Calculated properties

formula	space group	system	observed	method	remark	magnetic moment [μB per atom]
In2BrCl2	P4/mmm, tetragonal	-	-	r2SCAN+rVV10	-	0.0
MnMg4S5	C2/m, monoclinic	-	-	DFT (r2SCAN)	-	0.0
Pd5Ni2	C2/m, monoclinic	-	-	DFT (r2SCAN)	-	0.5
AlCu2Se3	Cc, monoclinic	-	-	DFT (r2SCAN)	-	0.0
Sn3RhSr3	C2/m, monoclinic	-	-	DFT (r2SCAN)	-	0.0
Fe3Se4	I4_1, tetragonal	-	Fe3Se4 (C2/m): saturation moment per atom = 0.1671 μB (powder, experimental value quoted from Tewari 2020)	DFT (r2SCAN)	-	0.0
NiSr2O2Cl2	I4/mmm, tetragonal	antiferromagnetic order between adjacent (001) planes	-	hybrid DFT (HSE06)	doubtful: the run may have ended in a false, metastable or unconverged electronic or spin state	0.0
CoNi2Ir	I-4m2	-	-	DFT (r2SCAN)	-	1.1
AlPd3Ca2	R-3m, rhombohedral	-	-	DFT (r2SCAN)	-	0.0
Ni2FeRe	Pmma, orthorhombic	-	-	DFT (r2SCAN)	-	0.6
Mn2YBaO5	P4/nmm, tetragonal	-	saturation moment per atom = 0.1056 μB (powder, magnetization)	r2SCAN+U	-	0.0
WV6Y	P-1, triclinic	-	-	DFT (r2SCAN)	-	0.0
Mn3SnP4O16	Pm, monoclinic	-	-	r2SCAN+U	-	0.0
GaInF6	Fm-3m, cubic	-	-	DFT (r2SCAN)	-	0.0
PuInPbBr6	P-31c, trigonal	-	-	r2SCAN+rVV10	-	0.6
Y3Se	R-3m, rhombohedral	-	-	r2SCAN+rVV10	-	0.0